Computed values

A native O interstitial (O_i) in La6MoO12 (No. 148) (in the growth that favours it most) was studied in r²SCAN with HSE06 band edges, where its E_form at the VBM (q = +2) equals 0.06 eV, its E_form at the VBM (q = +1) equals 1.05 eV, its E_form at the VBM (q = 0) equals 2.02 eV, its E_form at the VBM (q = -1) equals 4.18 eV and its E_form at the VBM (q = -2) equals 5.64 eV.
Within r2SCAN meta-GGA, BaNi2As4 (No. 71) is found to have an EFG Vzz (Ba) of 5.60 ×10²¹ V/m², an EFG asymmetry parameter η at the Ba site of 0.67, a size of the Ba NMR quadrupolar coupling CQ of 31.9 MHz, a highest pure quadrupole resonance frequency of barium of 17.1 MHz, an EFG Vzz (Ni) of 3.23 ×10²¹ V/m² and an EFG asymmetry parameter η at the Ni site of 0.91.
Within r²SCAN+rVV10, the (01-12) surface of Be4As2S (P3m1) is found to have a surface energy per unit area of 0.78 J m-2.
A Sr-on-La antisite (Sr_La) in SrLaGaO4 (strontium lanthanum gallate) (No. 107) (in the growth that favours it most) was studied in r²SCAN with HSE06 band edges, where its E_form at the VBM (q = 0) equals 1.07 eV and its E_form at the VBM (q = -1) equals 1.91 eV.
The (131) surface of RbPbBr3 (rubidium lead bromide) (No. 63) was studied in r²SCAN+rVV10, where its surface energy per unit area equals 0.26 J m-2.
Within r²SCAN+rVV10 with HSE06 band edges, a Sm-for-Al substitution in wurtzite AlSb (P6₃mc, no. 186) is found to have a number of unpaired non-4f electrons (q = 0) of 0.00 and a number of unpaired non-4f electrons (q = -1) of 1.
BaZn(CO3)F2 (No. 176) (at 300 K) was studied in r2SCAN meta-GGA, where its median MFP of heat-carrying phonons equals 12 nm, its median heat-carrier speed equals 2.4 km/s and its median τph (heat carriers) equals 4.3 ps.
Within r2SCAN meta-GGA, Y2Rh3ZnGa4 (P-4m2) is found to have a L* (CIELAB colour) of 78, an a* of 6, a CIELAB b* of 0.00 and a chroma C* of 6.
Within DFT (PBEsol), BaP2O6 (C2/c) is found to have a direction-averaged hole mass mh (harmonic mean) of 2.333 m_e.
Within HSE06 hybrid DFT, Fe3Cl8 (C2/m) is found to have a magnitude of the largest Fe magnetic moment within atomic spheres of 3.88 Bohr magnetons and a magnitude of the largest Cl magnetic moment within atomic spheres of 0.19 Bohr magnetons.
Ca4SiAs (No. 123) was studied in r2SCAN meta-GGA, where its Ca 3d contribution to N(EF) in states per eV per Ca atom equals 0.52, its Si 3p contribution to N(EF) in states per eV per Si atom equals 0.072, its As 4s contribution to N(EF) in states per eV per As atom equals 0.005 and its As 4p contribution to N(EF) in states per eV per As atom equals 0.028.
Within r²SCAN+rVV10, Cs6TaP4 (P63mc) is found to have a magnetization M of 0.08 μB/atom.
Dy5Si3B (No. 193) was studied in r2SCAN meta-GGA, where its L* (CIELAB colour) equals 73, its a* equals 0.00, its CIELAB b* equals 1 and its chroma C* equals 1.
Na2MnSnS4 (I-4) (+2% biaxial strain in the (001) plane) was studied in PBEsol+DMFT, where its highest long-lived on-site d-electron moment in the paramagnetic (PM) phase equals 4.773 Bohr magnetons and its largest equal-time local magnetic moment of any d shell equals 4.797 Bohr magnetons.
Within r²SCAN+rVV10, Ba2YAg3Bi4 (No. 115) is found to have a bare conduction-electron plasma energy Ep of 3.44 eV, a smallest principal Drude plasma energy ħω_p of 1.14 eV, a lowest plasmon energy of 10.82 eV, a percentage of solar radiation absorbed by an opaque slab of 53 %, a T_vis of a 10 nm film of 35 % and a width of the hyperbolic frequency range of 0.45 eV.
AlPSe4 (I222) was studied in r²SCAN+rVV10, where its mean onsite force constant of the aluminum atoms equals 179 N/m, its mean onsite force constant of the phosphorus atoms equals 293 N/m and its mean onsite force constant of the selenium atoms equals 136 N/m.
Within r²SCAN+rVV10, rhombohedral LaAlO3(0001) on top of NaRhO2(0001) is found to have an interface separation energy of 1.41 J m-2, a shortest interatomic distance across the interface of 2.27 angstrom and a potential step due to the interface dipole of 1.96 eV.
Within r²SCAN0, CePt (No. 63) is found to have an a of 3.920 angstrom, a lattice parameter b of 11.457 angstrom and a unit-cell edge length c of 4.390 angstrom. Measurements on it find a = 3.884, b = 10.845, c = 4.516 Å (diffraction, on the paper's own axes).
Within DD-RSH-CAM, a Se vacancy (V_Se) in KLi2AsSe4 (No. 121) (remark: further charges may be stable) is found to have a (2+/+) charge transition level above the VBM of 0.37 eV, a (2+/+) charge transition level below the CBM of 2.14 eV, a (+/0) charge transition level above the VBM of 0.88 eV and a (+/0) charge transition level below the CBM of 1.63 eV.
SrMg2(AsO4)2 (No. 2) (at 600 K) was studied in r2SCAN meta-GGA, where its κL equals 1.7 W m-1 K-1, its kL (no isotope scattering) equals 1.7 W m-1 K-1, its κL at 100 nm grain size equals 1.5 W m-1 K-1, its lattice heat diffusivity equals 0.57 mm²/s, its CV/V equals 2.92 MJ/(m³ K) and its heat-capacity-weighted anharmonic phonon linewidth as a percentage of frequency equals 5.8.
W4NiRhAl6 (No. 164) was studied in DFT-LDA (remark: doubtful: it includes the strain energy of another functional's geometry), where its heat of formation equals -0.31 eV/atom.
Within r2SCAN meta-GGA, ZrNiRhGa (No. 119) is found to have an EFG Vzz (Zr) of 0.97 ×10²¹ V/m², an EFG asymmetry parameter η at the Zr site of 0.00, a size of the Zr NMR quadrupolar coupling CQ of 4.12 MHz, a highest pure quadrupole resonance frequency of zirconium of 1.24 MHz, an EFG Vzz (Ni) of -5.04 ×10²¹ V/m² and an EFG asymmetry parameter η at the Ni site of 0.00.
Within r2SCAN meta-GGA, MgNiZn11 (No. 12) is found to have a L* (CIELAB colour) of 87, an a* of 2, a CIELAB b* of -2 and a chroma C* of 3.
Within r2SCAN meta-GGA, the (10-11) surface of wurtzite boron arsenide (No. 186) (terminated by B over As) is found to have a work function of 5.06 eV.